Simulation summary

Q: What does r2SCAN give for the 193Ir Mössbauer parameters of ordered CaIrGa$_{0.5}$Al$_{0.5}$ [Ibam]?
A: The Ir isomer shift δ (vs. Ir metal) is 1.70 mm/s.

Q: What does r2SCAN+rVV10 give for intermetallic MgIn$_3$Bi$_2$ [I4$_1$/amd]?
A: The unscreened intraband plasma energy is 4.40 eV, the smallest principal Drude plasma energy ħω_p is 3.69 eV, the lowest volume plasmon energy E$_p$ is 11.58 eV, the plasmonic figure of merit −ε′/ε″ at 633 nm is 0.51, the total solar absorptance of an opaque surface is 28 % and the visible light transmittance of a 10 nm film is 14 %.

Q: What does r2SCAN+SOC give for ZrTiCu2Si4 [P4mm]?
A: The cell volume per atom is 15 Å3/atom.

Task: estimate the r2SCAN result for CaSn(PO4)2 [C2/c].
Answer: avg. Bader vol. (Ca) 12.5 Å3, avg. Bader vol. (Sn) 9.5 Å3, avg. Bader vol. (P) 2.8 Å3 and avg. Bader vol. (O) 15.3 Å3

Task: estimate the MACE-MPA-0 (machine-learned potential) result for intermetallic SrLaZn$_3$In [P3m1].
Answer: frequency of the lowest Γ-point optical mode (negative values denote imaginary frequencies) 57.60 cm⁻¹

Task: estimate the a dielectric-dependent hybrid + SOC result for BiSc0.75Lu0.25O3/PbSnO3 on BiSc0.75Lu0.25O3(001) (remark: this method failed a lab check: barrier for electrons).
Answer: conduction band offset E$_c$(PbSnO$_3$) − E$_c$(BiSc$_{0.75}$Lu$_{0.25}$O$_3$) -0.590 eV

Task: estimate the r2SCAN with HSE06 band edges result for $\mathrm{La_{i}}$ in La(CN$_2$)Cl [P2$_1$/m] (in equilibrium with the phases into which the crystal would decompose).
Answer: formation energy (charge +3, Fermi level at VBM) -2.79 eV, formation energy (charge +2, Fermi level at VBM) 0.11 eV and formation energy (charge 0, Fermi level at VBM) 6.32 eV

Task: estimate the PBEsol result for intermetallic CaIn$_2$ [R$\bar{3}$m].
Answer: N(E) within ~0.2 eV of E$_F$ 0.439 states/eV per atom and mean Fermi speed 7.328 10⁵ m/s

Task: estimate the r2SCAN result for Zr2Ti3Bi2 [C2/m].
Answer: largest sphere-integrated spin magnetic moment 1.05 μ_B

Task: estimate the r2SCAN+rVV10 result for CH$_5$NTeZn [Pbca].
Answer: per-atom electron population of the occupied C(2p) states 3.1, mean energy of the filled carbon 2p states measured from the valence band edge -6.27 eV, per-atom electron population of the occupied Te(5s) states 1.9, mean energy of the filled tellurium 5s states measured from the valence band edge -10.22 eV, per-atom electron population of the occupied Te(5p) states 5.1 and mean energy of the filled tellurium 5p states measured from the valence band edge -1.35 eV

Task: estimate the r2SCAN+U result for palladium chromium oxide (PdCrO$_2$) [R$\bar{3}$m].
Answer: nearest-neighbour bond length d(Cr–O) 1.97 angstrom and nearest-neighbour bond length d(Pd–O) 2.01 angstrom

Task: estimate the r2SCAN result for L10 NiPt [P4/mmm] (elements: metals).
Answer: minimum site-exchange energy of two unlike atoms 0.58 eV

Task: estimate the r2SCAN+U+rVV10 shifted to the HSE06 gap result for Cs4FeSbCl12 [P4/mmm].
Answer: calculated E$_{onset}$ − E$_g$ 0.26 eV, photon energy hν at the 10 per micron onset of direct absorption 3.75 eV, direct optical absorption coefficient α at λ = 589 nm 1.7 per μm and theoretical maximum power conversion efficiency of a 0.5 μm thick solar cell from direct absorption 17.3 %

Q: What does r2SCAN give for MnP-type palladium monosilicide?
A: The ħω_ph at 50% of cumulative ρ(77 K) is 13 meV.

Task: estimate the r2SCAN+rVV10 result for calcium tin iodide (CaSn$_2$I$_6$) [R$\bar{3}$m].
Answer: ab-plane effective electron mass 0.28 m_0 and m$_e$* along c 10 m_0

Q: What does PET-MAD-S 1.6 (machine-learned potential) give for potassium silver gallium sulfide (KAgGa$_2$S$_4$) [I$\bar{4}$2m]?
A: The frequency of the lowest Γ-point optical mode (negative values denote imaginary frequencies) is 33.76 cm⁻¹.

Task: estimate the r2SCAN with HSE06 band edges result for $\mathrm{C_{P}}$ in α-iron tetraphosphide (site 4e at 0.49 0.22 0.97).
Answer: PL FWHM (300 K, electron capture, initial charge 0) 0.34 eV

Q: What does r2SCAN give for Ca$_3$ZnGe$_5$O$_{14}$ [P321]?
A: The n-type DOS effective mass is 0.40 m_0, the 300 K effective density of conduction-band states N$_C$ is 6.3e+18 per cm³, the energy difference between the first and second conduction bands is 2.31 eV, the hole effective mass m$_h$* is 5.7 m_0, the DOS effective mass m*$_{DOS}$ (holes) is 14 m_0 and the N$_v$ at 300 K is 1.3e+21 per cm³.

Q: What does r2SCAN give for strontium calcium palladium oxide (SrCa$_2$PdO$_5$) [Immm]?
A: The VB1–VB2 splitting is 0.11 eV.

Task: estimate the LDA result for lead hafnate (PbHfO$_3$) [R3m] (-1.5% biaxial strain in the (0001) plane).
Answer: elastic strain energy 5.900 meV/atom and average of the two in-plane principal stresses (tension taken as positive) -4.654 GPa

Q: What does AM05 give for lead calcium tin oxide (PbCaSn$_2$O$_6$) [P4/mmm]?
A: The CBM effective mass is 0.20 m_0.

Task: estimate the r2SCAN result for ordered Si$_{0.5}$Ge$_{0.5}$ [P2$_1$] (-2% uniaxial strain along [100]) (remark: without LO-TO splitting).
Answer: highest Γ-point phonon frequency 480 cm⁻¹
Experiment gives Si0.5Ge0.5 (diamond-type random alloy, Fd-3m) a highest zone-centre phonon of 490 cm⁻¹ (film, 300 K, Raman scattering).

Q: What does r2SCAN+rVV10 give for ordered K$_{0.5}$Na$_{0.5}$InCl$_4$ [I$\bar{4}$]?
A: The formation energy per atom is -1.7 eV/atom.

Q: What does HSE06 give for Sr2FeMoO6 [C2/m]?
A: The calculated E$_g$ (one spin channel) is 3.75 eV.